First-principles data

Within r2SCAN+rVV10, Rb3PaNp2S6 (No. 12) is found to have a states at Fermi level with spin-orbit coupling of 0.42 per eV per atom.
The 237Np Mössbauer parameters of Np(BH4)4 (No. 137) was studied in r2SCAN+rVV10, where its isomer shift against NpAl2 (Np) equals -8 mm/s.
Within r2SCAN+rVV10, the CoAl(110)–Ti-terminated Ti2AlN(0001) interface is found to have a work of separation of 4.84 J/m², a work of adhesion (at most twice the metal's surface energy) of 4.84 J/m², a contact angle of 35.8 degrees and a spacing of 2.18 Å.
ordered Hg0.4Cd0.4Zn0.2Te (No. 119) was studied in strained cells' stresses (r2SCAN+rVV10), where its longitudinal modulus, as AMSET was given it equals 65 GPa.
Within DFT-r2SCAN, Y2Mn2Ga2C (No. 12) is found to have a shear modulus of 61.7 GPa, a Young's modulus of 149 GPa, a Poisson ratio of 0.21, a density of 5.91 g/cm³, a hydrostatic bulk modulus of 84.6 GPa and a universal anisotropy index of 0.68.
Within r2SCAN with HSE06 band edges, a cerium dopant on a strontium site in Sr3WN4 (No. 31) (Wyckoff position 4b at (0.24, 0.33, 0.5)) (remark: further charges may be stable) is found to have a unpaired electrons (charge +2) of 0.00, a unpaired electrons (charge +1) of 1 and a unpaired electrons (charge 0) of 2.
A vacancy on the oxygen sublattice in La3AlO6 (No. 36) (8b (0.16 0.01 0.27), allowed μi giving the lowest defect E_form) was studied in r2SCAN with HSE06 band edges, where its formation energy with Fermi level in mid gap equals -0.83 eV.
CuAsS2 (No. 62) (evaluated at temperature T = 300 K) was studied in r2SCAN+rVV10, where its median speed (heat carriers along the worst direction) equals 1.6 km/s and its median lifetime (heat carriers along the worst direction) equals 26 ps.
ordered YSe1.75S0.25 (No. 1) was studied in r2SCAN shifted to the HSE06 gap, where its calculated onset above band gap equals 1.24 eV, its onset of direct absorption at 10 per μm equals 1.72 eV and its efficiency of an ideal solar cell 0.5 μm thick by direct absorption equals 3.4 %.
Within DFT-r2SCAN, CaY2Ga9 (P4/mmm) is found to have a bulk modulus of 64 GPa.
UIClF (No. 160) was studied in r2SCAN+rVV10, where its mean Bader charge (U) equals 2.15 e, its mean Bader charge (I) equals -0.60 e, its mean Bader charge (Cl) equals -0.73 e and its mean Bader charge (F) equals -0.82 e.
Measurements on AgInS2 (R-3m) find a volume of 19.76 Å³/atom (diffraction). Within OFR2, AgInS2 (AIS) (No. 156) is found to have a volume of 24.4 Å³/atom.
In experiments on In0.5Ga0.5P (alloy, F-43m), the band gap is 1.9 eV (298 K, direct, random alloy (disordered Ga/In)). Within DFT-HSE06, CuAu-type In0.5Ga0.5P is found to have a calculated smallest direct gap of 1.801 eV.
Within HSE06 + SOC, CuHg2AlTe4 (No. 31) is found to have a undoped conductivity over relaxation time (600 K) of 0.00099 ×10¹⁸ per Ω m s and a undoped conductivity over relaxation time (900 K) of 0.025 ×10¹⁸ per Ω m s.
V12IrAl3 (Pmmm) was studied in DFT-r2SCAN, where its formation energy equals -0.28 eV/atom.
Pd2In2Sn (No. 59) was studied in DFT-r2SCAN, where its nearest neighbours (Pd–In) equals 2.76 Å and its nearest neighbours (Pd–Sn) equals 2.77 Å.
TiNiRuGa (F-43m) was studied in DFT-r2SCAN, where its colour CIELAB (L*) equals 76, its colour CIELAB (a*) equals 1, its colour CIELAB (b*) equals -3 and its colour CIELAB (C*) equals 3.
EuCoTeO6 (P-31c) was studied in DFT-HSE06, where its calculated least direct gap equals 2.77 eV.
Cu2Sn2Cl7 (No. 12) was studied in r2SCAN+rVV10, where its electron density of states mass equals 8.0 m_e, its effective density of conduction states at 300 K equals 5.7e+20 per cm³, its distance to the next conduction band of its spin equals 2.39 eV, its hole mass equals 2.7 m_e, its hole density of states mass equals 2.7 m_e and its effective density of valence states at 300 K equals 1.1e+20 per cm³.
Within DFT-r2SCAN, the Y3Au2/GaAs(001) metal-semiconductor junction is found to have an interface energy of -1.33 J/m².
Free carriers (electrons) in Cu2ZrTeS2 (No. 12) was studied in HSE06 + SOC, where its highest power factor over relaxation time (300 K) equals 5.0 ×10¹⁰ W/(m K² s), its highest power factor over relaxation time (600 K) equals 13 ×10¹⁰ W/(m K² s) and its highest power factor over relaxation time (900 K) equals 18 ×10¹⁰ W/(m K² s).
ordered GaSb0.75P0.25 (No. 215) (-3% [111] uniaxial strain) was studied in CHGNet 0.3.0 (machine-learned potential), where its energy relative to the unstrained cell equals 2.550 meV/atom and its uniaxial stress, positive in tension equals -0.998 GPa.
Within PET-OMat-S (machine-learned potential), a neutral vacancy on the palladium sublattice in BaPdTe (No. 194) (24-atom supercell, referenced to the pure elements) is found to have a formation energy of 0.20 eV.
HP1-silicon(IV) sulfide (No. 14) (sheared by +3.6% between the [010] and [100] axes) was studied in N12-SX, where its mean electron effective mass equals 0.64 m_e.